First-principles data

| crystal | space group | case | method | volume per atom [Å3/atom] | expt. |
|---|---|---|---|---|---|
| HfTi3C3Si | R3m | - | PET-OMAD-S (machine-learned potential) | 12 | - |
| Ag3Ga6Al | P-3m1 | - | r2SCAN | 17 | - |
| Nb4Ir3Pt | #10 | under 7.5 GPa pressure | PBEsol | 15 | - |
| BaCaMg2Si2 | P-3m1 | - | r2SCAN | 26 | - |
| ordered Cd0.5Hg0.5S | #160 | - | r2SCAN | 26 | - |
| NaZn2GaBr6 | #15 | - | r2SCAN+rVV10 | 30 | - |
| Ta4NbW | #12 | (010) biaxial strain, ε = +1.6% | HSE06 | 18 | - |
| hexagonal TaSi2 | - | - | r2SCAN | 14 | volume = 14.47 Å³/atom (diffraction) |
| TiTaGe | #189 | - | MACE-MPA-0 (machine-learned potential) | 16 | - |
| BaRhAs2 | #166 | - | r2SCAN | 23 | - |
| Sr2CaCl6 | P42/mnm | - | r2SCAN+rVV10 | 31 | - |
| Cd4HgTe5 | R3m | - | Stillinger-Weber (force field) | 34 | - |
| Sr5SnS6 | #12 | - | r2SCAN+rVV10 | 27 | - |
| HfSiSe | P4/nmm | - | r2SCAN | 19 | volume = 18.27 Å³/atom (diffraction) |
| VO3 | #182 | - | PBEsol | 11 | - |
| Na2Te5 | #12 | - | PET-OMat-S (machine-learned potential) | 34 | - |